{"formula": "monoclinic BGSe", "sg": "Pc", "case": "on the r2SCAN+rVV10 structure", "measured": "band gap = 2.91 eV (80 K)", "xc": "mBJ", "calculated E_g (direct) [eV]": 2.60}
{"formula": "IrGe", "sg": "Pnma", "xc": "r2SCAN", "R(589 nm) [%]": 44.70, "optical constant n at 589 nm": 3.353, "absorption index k at 589 nm": 2.303, "optical constant n at 193 nm": 2.425, "absorption index k at 193 nm": 2.561}
{"formula": "triclinic MnC4H4O4·4H2O", "sg": "P-1", "xc": "r2SCAN+U+rVV10", "first moment of the normalized manganese partial phonon density of states [cm^-1]": 181, "first moment of the normalized hydrogen partial phonon density of states [cm^-1]": 1676, "first moment of the normalized carbon partial phonon density of states [cm^-1]": 902, "first moment of the normalized oxygen partial phonon density of states [cm^-1]": 438}
{"formula": "tetragonal WFeNi6", "sg": "P4/mmm", "xc": "r2SCAN", "remark": "doubtful: it includes the strain energy of another functional's geometry", "formation energy [eV per atom]": 0.0}
{"formula": "cubic KBaV2O6", "sg": "Fm-3m", "xc": "r2SCAN", "cell volume per atom [Å^3/atom]": 11}
{"formula": "tetragonal LiTlCd2F4Cl2", "sg": "I4mm", "case": "at 1 GPa", "xc": "PET-OMat-S (machine-learned potential)", "remark": "without LO-TO splitting", "highest optical phonon frequency at Γ [cm^-1]": 434}
{"formula": "cubic ZrNiCuAl", "sg": "F-43m", "xc": "MACE-MPA-0 (machine-learned potential)", "formation energy [eV per atom]": -0.5}
{"formula": "RbHfF5", "sg": "Cmce", "case": "Ta on Hf's site", "xc": "r2SCAN with HSE06 band edges", "number of singly occupied orbitals in the +1 charge state": 0.00, "number of singly occupied orbitals in the 0 charge state": 1}